Computed values

r2SCAN meta-GGA run on Rb2K(CO3)2 [C2/m] finished: volume = 17 Å³ per atom
HSE06 hybrid DFT run on zinc sulphide (ZnS) [P3m1] finished: volume = 20 Å³ per atom [experimental value: ZnS (8-layer polytype, P63mc): volume 19.71 Å³/atom (diffraction)]
GFN1-xTB (tight binding) run on CuAu-I GaAlAs2 finished: volume = 23 Å³ per atom
HSE06+D3 run on YSeI [Pmmn] finished: volume = 36 Å³ per atom
r2SCAN meta-GGA run on ThBC [P4_122] finished: volume = 15 Å³ per atom
r2SCAN meta-GGA run on MgIn2F4 [I4/mmm] finished: volume = 17 Å³ per atom
r2SCAN meta-GGA run on LaMgPdSn2 [I-4m2] finished: volume = 24 Å³ per atom
r2SCAN meta-GGA run on MnInZrS3 [Cmcm] finished: volume = 22 Å³ per atom
HSE06 hybrid DFT run on InScTe [P4/nmm] finished: volume = 31 Å³ per atom
r2SCAN+rVV10 run on Ca8Bi5Te [I-4] finished: volume = 31 Å³ per atom
rigid-ion Morse (force field) run on reidite (zirconium orthosilicate), under biaxial strain of -0.75% in the (110) plane finished: volume = 10 Å³ per atom [experimental value: unstrained ZrSiO4 (I41/a): volume 9.81 Å³/atom (diffraction)]
MACE-MPA-0 (machine-learned potential) run on Ir4HgIn3 [P4/mmm] (remark: doubtful: it relaxed to a cell whose proportions differ from the given one's by over 8%) finished: volume = 17 Å³ per atom
r2SCAN meta-GGA run on LiBiHfS4 [Imma] finished: volume = 24 Å³ per atom
r2SCAN meta-GGA run on SrYGa3 [Cmcm] finished: volume = 25 Å³ per atom
r2SCAN+rVV10 run on BiHg4GaS4 [F-43m] finished: volume = 35 Å³ per atom
r2SCAN meta-GGA run on Sr2Rh3IrSb4 [P-4m2] finished: volume = 22 Å³ per atom
HSE06 hybrid DFT run on La3GeSe2 [C2/m] finished: volume = 29 Å³ per atom
r2SCAN+rVV10 run on KNaTe [Pnma] finished: volume = 33 Å³ per atom [experimental value: volume 33.78 Å³/atom (diffraction)]
r2SCAN meta-GGA run on FeAl2Ge [Cmc21] finished: volume = 14 Å³ per atom
r2SCAN+rVV10 run on manganese disulfide (MnS2) [P4_2/nmc] finished: volume = 21 Å³ per atom [experimental value: MnS2 (Pa-3): volume 18.76 Å³/atom (diffraction)]
r2SCAN meta-GGA run on Fe3Ir4 [I4/mmm] finished: volume = 13 Å³ per atom
r2SCAN meta-GGA run on La3NiGe2 [Pnma] finished: volume = 26 Å³ per atom
LAK run on Ga4SnSe7 [Pc] finished: volume = 28 Å³ per atom [experimental value: volume 26.25 Å³/atom (293 K, diffraction)]
r2SCAN+rVV10 run on Cs2Sr2NpS6 [C2/m] finished: volume = 33 Å³ per atom
r2SCAN meta-GGA run on Nb5C4N [I4/m] finished: volume = 11 Å³ per atom
MACE-MPA-0 (machine-learned potential) run on zirconium dodecaboride (ZrB12) [Fm-3m], under biaxial strain of +1% in the (001) plane finished: volume = 8 Å³ per atom [experimental value: unstrained ZrB12 (Fm-3m): volume 7.82 Å³/atom (293 K, diffraction)]
r2SCAN meta-GGA run on Nd2NiGa12 [P4/nbm] finished: volume = 18 Å³ per atom
r2SCAN meta-GGA run on Ti2AuO [Cmcm] finished: volume = 13 Å³ per atom
DFT-LDA run on WOF4 [P-1] finished: volume = 13 Å³ per atom [experimental value: WOF4 (C2/m): volume 14.86 Å³/atom (diffraction)]
GFN1-xTB (tight binding) run on CoNiSi2 [Pmn2_1] finished: volume = 13 Å³ per atom
r2SCAN meta-GGA run on TbErCu2O4 [P-3m1] finished: volume = 15 Å³ per atom
r2SCAN meta-GGA run on YZrCu4 [Pmmm] finished: volume = 17 Å³ per atom